{"compound": "Se5O4", "space_group": "P2", "method": "optB86b-vdW", "magnetic moment [μB/atom]": 0.00}
{"compound": "BaMgSe2", "space_group": "R-3m", "method": "r2SCAN+rVV10", "computed VBM–CBM gap [eV]": 2.13}
{"compound": "TlCu2S2", "space_group": "I4/mmm, no. 139", "method": "DFT-r2SCAN", "electrical resistivity due to phonon scattering at 300 K in the direction of highest conductivity, calculated with r²SCAN [μΩ·cm]": 33.11}
{"compound": "BN", "space_group": "P-6m2", "method": "HSE06@PBE", "computed lowest direct bandgap [eV]": 5.803, "measured": "BN (hexagonal (layered), P63/mmc): smallest direct gap 6.42 eV (film, 300 K, photocurrent excitation spectroscopy)"}
{"compound": "LuMoO4(OH)", "space_group": "C2/c", "method": "DFT-r2SCAN", "D_calc [g/cm3]": 4.37, "energy relative to competing phases [meV atom⁻¹]": 63, "atomization energy per atom [eV atom⁻¹]": 5.81}
{"compound": "HfZrS2", "space_group": "P-6m2, no. 187", "method": "DFT-r2SCAN", "magnetic moment [μB/atom]": 0.00}
{"compound": "hexagonal InGaO3", "space_group": "P63/mmc", "method": "DFT-r2SCAN", "computed Kane energy EP of the lowest direct interband transition [eV]": 3.12}
{"compound": "magnesium aluminum oxide spinel", "space_group": "Fd-3m, no. 227", "system": "neutral missing Mg atom, 28 atoms per supercell", "method": "DFT-PBE", "avg. 1NN radial relaxation around the defect (+ outward, − inward) [Å]": 0.111, "displacement d_max of the most displaced host atom [Å]": 0.120}
{"compound": "Ra3Ba5Pb4", "space_group": "P-3m1, no. 164", "method": "r2SCAN+rVV10", "bulk modulus B [GPa]": 22}
{"compound": "In2PN", "space_group": "P-4m2, no. 115", "method": "PET-OMAD-S (machine-learned potential)", "C44 [GPa]": 41.00, "Poisson's ratio (Voigt–Reuss–Hill average)": 0.311, "Vickers hardness (empirical model) [GPa]": 5.927, "polycrystalline longitudinal elastic wave velocity vl [km s⁻¹]": 5.019, "speed of sound (shear waves, polycrystal) [km s⁻¹]": 2.626, "Debye temperature from elastic wave velocities [K]": 322.1}
{"compound": "CaTl3", "space_group": "Pm-3m", "method": "PET-OMAD-S (machine-learned potential)", "ΔHf [eV atom⁻¹]": -0.29}
{"compound": "Na2BeCoO4", "space_group": "Pc", "method": "DFT-r2SCAN", "D_calc [g/cm3]": 3.19, "energy relative to competing phases [meV atom⁻¹]": 64, "atomization energy per atom [eV atom⁻¹]": 4.54}
{"compound": "ScGaN2", "space_group": "P3m1, no. 156", "system": "in the unit cell of ScInN2", "method": "PW91+SOC", "CBM effective mass [m₀]": 0.17}
{"compound": "U2N2Te", "space_group": "I4/mmm, no. 139", "method": "DFT-r2SCAN", "energy liberated by reaction with solid H2O [eV per molecule]": 1.12}
{"compound": "Pt5S2Se8", "space_group": "C2/m, no. 12", "system": "atomically thin sheet, 2-layer", "method": "optB88-vdW", "energy of cleavage [J m⁻²]": 0.47}
{"compound": "SrLu2HfO6", "space_group": "P2_1, no. 4", "system": "non-spin-polarized", "method": "DFT-r2SCAN", "volume per atom [A^3/atom]": 13.3}
{"compound": "CsCuS2", "space_group": "Cmcm, no. 63", "method": "r2SCANh", "ΔHf [eV atom⁻¹]": -0.70}
{"compound": "SrAl4", "space_group": "I4/mmm", "system": "compare: elements", "method": "DFT-PBEsol", "volume calculated with the PBEsol functional [A^3/atom]": 21.78, "energy of formation ΔEf (GGA-PBEsol) [eV atom⁻¹]": -0.215}
{"compound": "ZnBe2N2", "space_group": "P4_2/nmc, no. 137", "method": "DFT-r2SCAN", "D_calc [g/cm3]": 4.41, "energy relative to competing phases [meV atom⁻¹]": 4, "atomization energy per atom [eV atom⁻¹]": 4.55}
{"compound": "Zr3O4S2", "space_group": "Imm2, no. 44", "method": "DFT-r2SCAN", "ΔHf [eV atom⁻¹]": -3.02}
{"compound": "PdOsAs2Se2", "space_group": "P21", "method": "DFT-HSE06", "computed VBM–CBM gap [eV]": 0.55}
{"compound": "LiRu2B2", "space_group": "P4/mbm, no. 127", "method": "DFT-PBEsol", "magnetic moment [μB/atom]": 0.00}
{"compound": "Sc5FeN6", "space_group": "P-3m1, no. 164", "method": "DFT-r2SCAN", "magnetic moment [μB/atom]": 0.08}
{"compound": "RuSb2Te", "space_group": "P-1", "method": "DFT-HSE06", "computed VBM–CBM gap [eV]": 0.56, "measured": "RuSb2Te (skutterudite, Im-3): band gap 1.2 eV"}